With SevenNet-0 (machine-learned potential), we obtain for SnCuNb4 (space group I422, no. 97) (using the Nb4CuGa cell parameters) a lowest optical phonon at the zone centre (negative if imaginary) of 75.51 cm⁻¹.

With rev-vdW-DF2, we obtain for V2W2STe7 (space group P3m1, no. 156) (ε_biax = -1% in the (0001) plane) a density of states within about 0.4 eV of the Fermi level of 0.466 states/eV per atom, a spin polarisation near the Fermi level of -4.91 %, a largest spin moment on one atom of 0.798 μB, an energy relative to the unstrained cell of 2.381 meV/atom and a mean in-plane stress, positive in tension of -1.467 GPa.

Calculations on BiAgBa3O6 (space group R-3c, no. 167) (absolute temperature 300 K) with r2SCAN yield a lattice thermal conductivity (a) of 1.3 W/(m K), a lattice thermal conductivity (b) of 1.3 W/(m K) and a lattice thermal conductivity (c) of 1.9 W/(m K).

Calculations on ordered Ir2Te0.75S2.25 (space group P1, no. 1) with PBEsol yield a formation energy of -0.25 eV/atom.

Calculations on CoTb7I12 (space group R-3, no. 148) (absolute temperature 600 K) with r²SCAN+rVV10 yield a lattice thermal conductivity (a) of 0.37 W/(m K), a lattice thermal conductivity (b) of 0.37 W/(m K) and a lattice thermal conductivity (c) of 0.39 W/(m K).

With r2SCAN, we obtain for Rh2RuTi (space group P4/mmm, no. 123) an absorption of a small sphere in water (400 to 700 nm) of 7.0 μm²/μm³ and an absorption of a small sphere in water (700 to 1350 nm) of 3.1 μm²/μm³.

Calculations on LaBa2SbO6 (space group Fm-3m, no. 225) (using the Ba2YSbO6 cell parameters) with PBEsol yield a static dielectric constant of 29.0. In experiments on unstrained LaBa2SbO6 (R-3), the static permittivity is 15.8 (polycrystal, resonant modes of a filled microwave cavity).

With r2SCAN, we obtain for Rh2KP2 (space group I4/mmm, no. 139) a resistivity times mean free path along worst axis of 324 ×10⁻¹⁶ Ω m².

Calculations on holes in In4CdAs4S (space group R3m, no. 160) with HSE06 with spin–orbit coupling yield a highest power factor over relaxation time (with a coefficient of at least 100 microvolt per K, 300 K) of 2.1 ×10¹⁰ W/(m K² s), a highest power factor over relaxation time (with a coefficient of at least 100 microvolt per K, 600 K) of 7.4 ×10¹⁰ W/(m K² s) and a highest power factor over relaxation time (with a coefficient of at least 100 microvolt per K, 900 K) of 17 ×10¹⁰ W/(m K² s).

Calculations on ZnCu2CaO4 (space group Pmmm, no. 47) with LDA (remark: doubtful: it includes the strain energy of another functional's geometry) yield a formation energy of -1.48 eV/atom.

With r²SCAN+rVV10 shifted to the HSE06 gap, we obtain for C22H32CoN2O10 (space group P1, no. 1) an onset of direct absorption at 1 per μm of 5.69 eV, a theoretical onset above band gap of 1.54 eV, an onset of direct absorption at 10 per μm of 6.10 eV, a direct absorption at 589 nm of 0.00 per μm and an efficiency of an ideal solar cell 0.5 μm thick by direct absorption of 0.0 %.

With r²SCAN+U shifted to the HSE06 gap, we obtain for Rb2Ni(H2P2O7)2·2H2O (space group P-1) an onset of direct absorption at 1 per μm of 6.79 eV, a theoretical onset above band gap of 0.53 eV, an onset of direct absorption at 10 per μm of 7.62 eV, a direct absorption at 589 nm of 0.00 per μm and an efficiency of an ideal solar cell 0.5 μm thick by direct absorption of 0.0 %.